Crystal, Symmetry, System, Functional, Average volume per atom [Å³/atom], measured
lithium lead lutetium oxide LiPbLuO4, No. 74, -, DFT-r2SCAN, 14.2, -
Li2Sr3Ni7 intermetallic, No. 166, nonmagnetic calculation, DFT-r2SCAN, 15.9, -
lithium cobalt boride LiCo3B2, No. 191, -, DFT-PBE, 10.1, -
calcium aluminum germanide CaAl2Ge2, No. 164, -, DFT-PBEsol, 21.1, "volume = 21.68 Å³/atom (293 K, diffraction)"
Ag2AsClTl2, No. 31, +1% [001] uniaxial strain, DFT-PBE, 29.0, -
RaPtO3, P63mc, -, DFT-r2SCAN, 16.4, -
zirconium dioxide, No. 137, -, PET-OMat-S (machine-learned potential), 11.6, volume = 11.13 Å³/atom (diffraction)
bct indium, -, under 2 GPa, WC, 25.2, In (I4/mmm) at ambient pressure: volume = 25.49 Å³/atom (diffraction)
rock-salt scandium monosulfide, -, -, DFT-r2SCAN, 17.7, volume = 17.23 Å³/atom (diffraction)
tungsten titanium carbide WTiC, No. 160, -, DFT-PBE, 12.7, -
barium strontium iodide Ba2SrI6, No. 189, -, r2SCAN+rVV10, 39.8, -
LaSnPb2 intermetallic, No. 123, -, PET-OMAD-S (machine-learned potential), 28.6, -
Mg8Sn3Ge, Pm-3m, -, DFT-PBEsol, 24.5, -
MnO(OH), Cm, -, DFT (LDA), 8.5, MnO(OH) (Pnma): volume = 8.72 Å³/atom (diffraction)
LiBaAs, P-6m2, -, r2SCAN+rVV10, 26.8, -
Sc2CoRh, Fm-3m, -, DFT-r2SCAN, 16.1, -
B2 LuMg, No. 221, -, DFT-PBE, 25.7, volume = 25.89 Å³/atom (diffraction)
NaPd2In intermetallic, No. 139, -, DFT-PBEsol, 16.7, -
ZnGe(PO4)2, C2/m, -, DFT-HSE06, 11.0, -
europium oxychloride, No. 59, -, DFT-PBE, 25.7, EuOCl (P4/nmm): volume = 17.54 Å³/atom (diffraction)
delafossite AgO2Sc, No. 166, -, r2SCAN+rVV10, 13.6, -
lutetium hafnium tantalum oxide LuHf2TaO8, No. 3, -, DFT-r2SCAN, 12.4, -
AlIRb2S2, No. 65, -, HSEsol, 38.1, -
vanadium tungsten silicide VWSi4, No. 12, +3% [010] uniaxial strain, SevenNet-0 (machine-learned potential), 13.4, -